Formula  Symmetry  System  Method  Result  measured
Ga4Al4N5As3  P3m1  -  r2SCAN+rVV10  calculated band gap 0.00 eV  -
BaBi2SnS6  R3  -  r2SCAN+rVV10  energy spacing of the two uppermost valence bands 0.72 eV  -
GeBr4  C2/c  at a pressure of 8 GPa  HSE06+D3  V/N 24.7 Å^3/atom  GeBr4 (P21/c) at ambient pressure: volume = 34.68 Å³/atom (93 K, diffraction)
ZrNbRu2Si2  Pm  -  DFT (r2SCAN)  minimum ruthenium–silicon bond distance d_min 2.41 Å; minimum niobium–silicon bond distance d_min 2.66 Å; minimum zirconium–silicon bond distance d_min 2.73 Å  -
Sr5P4  Cmce  conduction-band electrons  HSE06 + SOC  S (900 K, doping 1e+18 cm⁻³) -774 μV K⁻¹; S (900 K, doping 1e+19 cm⁻³) -579 μV K⁻¹; S (900 K, doping 1e+20 cm⁻³) -380 μV K⁻¹; S (900 K, doping 1e+21 cm⁻³) -177 μV K⁻¹  -
Mn2Rh3Ge  Cmmm  (010) surface, 6.4 Å film  DFT-PBEsol  magnetization M 1.36 μB/atom  -
Hf5Ti5Si6  Amm2  -  DFT (r2SCAN)  mean interband ε″ (800–2500 nm) 29  -
La2YCuO5  P-6m2  -  DFT (r2SCAN)  crystallographic density D_x 5.43 g cm⁻³; decomposition energy ΔE_d (compound minus competing phases) 31 meV atom⁻¹; cohesive energy E_c 6.53 eV atom⁻¹  -